{"formula": "PaS3", "sg": "Pm-3m", "xc": "r2SCAN+rVV10", "mean atomic volume [Å³ per atom]": 35.3}
{"formula": "β-dimagnesium silicide", "case": "-1.5% [001] uniaxial strain", "xc": "GGA-PBE", "mean atomic volume [Å³ per atom]": 21.3, "lab value": "unstrained Mg2Si (Fm-3m): volume = 21.34 Å³/atom (diffraction)"}
{"formula": "KCrThS4", "sg": "I4mm", "xc": "r2SCAN+rVV10", "mean atomic volume [Å³ per atom]": 21.9}
{"formula": "Ba2CoMnO6", "sg": "Cmc21", "xc": "r2SCAN+U", "mean atomic volume [Å³ per atom]": 12.6}
{"formula": "AgCuAl2", "sg": "P-6m2", "xc": "PET-OMAD-S (machine-learned potential)", "mean atomic volume [Å³ per atom]": 14.7}
{"formula": "K7Si3C32F21", "sg": "P1", "xc": "r2SCAN+rVV10", "mean atomic volume [Å³ per atom]": 13.3}
{"formula": "Zn2NF (zinc nitride fluoride)", "sg": "Pna2_1", "xc": "r2SCAN+rVV10", "mean atomic volume [Å³ per atom]": 13.0}
{"formula": "PrSn", "sg": "Pm-3m", "xc": "GGA-PBE", "mean atomic volume [Å³ per atom]": 30.2}
{"formula": "ordered Mg0.2Zn0.8Se0.2Te0.8", "sg": "Imm2", "xc": "PET-MAD-S 1.6+D3(BJ) (machine-learned potential)", "mean atomic volume [Å³ per atom]": 27.7}
{"formula": "W3Ag", "sg": "Pm-3m", "xc": "r²SCAN", "mean atomic volume [Å³ per atom]": 15.9}
{"formula": "InAlP2", "sg": "P-4m2", "xc": "GFN1-xTB (tight binding)", "mean atomic volume [Å³ per atom]": 23.7}
{"formula": "TaOs2B", "sg": "Cmcm", "xc": "GGA-PBE", "mean atomic volume [Å³ per atom]": 13.0}
{"formula": "ordered Ta0.5Nb0.5Mo", "sg": "Fm-3m", "xc": "PET-OMat-S (machine-learned potential)", "mean atomic volume [Å³ per atom]": 16.9}
{"formula": "beta-manganese(IV) oxide", "sg": "P4_2/mnm", "xc": "PBE+U", "mean atomic volume [Å³ per atom]": 9.6, "lab value": "volume = 9.26 Å³/atom (diffraction)"}
{"formula": "Zr3MnN", "sg": "Cmcm", "case": "ISPIN = 1", "xc": "r2SCAN+rVV10", "mean atomic volume [Å³ per atom]": 16.0}
{"formula": "CsAuUTe3", "sg": "Cmcm", "xc": "r2SCAN+rVV10", "mean atomic volume [Å³ per atom]": 35.1}